compound; space group; case; theory; remark; result; expt.
Br2 C1 O1 S1; P21/c, No. 14; -; HSE06+D3(BJ); -; bulk elastic modulus 8 GPa; -
Ba1 Cu1 Ir2; R3m, No. 160; -; DFT-r2SCAN; -; "abs(CQ) for Cu 29.2 MHz; highest NQR transition frequency for Cu 14.6 MHz"; -
Hg3 Ir2 Sc3; P-62m, No. 189; -; LDA (VWN); -; calculated energy gap 0.00 eV; -
Ba2Bi2O5; P21/c; (100) surface, ending in half a plane of O over Bi, from the bulk band edges; DFT-r2SCAN; -; E_vac − E_VBM 4.90 eV; -
CuAu-I ordered In0.5Ga0.5As; -; Be_Ga–V_Ga, ordered alloy structure; DFT-HSE06; "Be_Ga–v_Ga(0) can rearrange into a lower defect; the host may rearrange around Be_Ga–v_Ga(0); Be_Ga–v_Ga can rearrange into a lower defect"; net spin moment at charge 0 0 μB; -
Cu2 In3 La1; P6/mmm, No. 191; -; DFT-HSE06; -; "density of electronic states g(E) within roughly 0.2 eV on either side of the Fermi level 0.300 states/eV per atom; GH 40.64 GPa; E_Hill 102.8 GPa; stiffness matrix element C11 118.6 GPa; stiffness matrix element C12 49.44 GPa; stiffness matrix element C13 48.95 GPa"; -
molybdenum trioxide (MoO3); R3c, No. 161; -; DFT-r2SCAN; -; mean atomic volume 13.5 Å3/atom; MoO3 (Pnma): volume = 12.69 Å³/atom (diffraction)
In2 Ti5; C2/m, No. 12; -; DFT-r2SCAN; -; bulk elastic modulus 102 GPa; -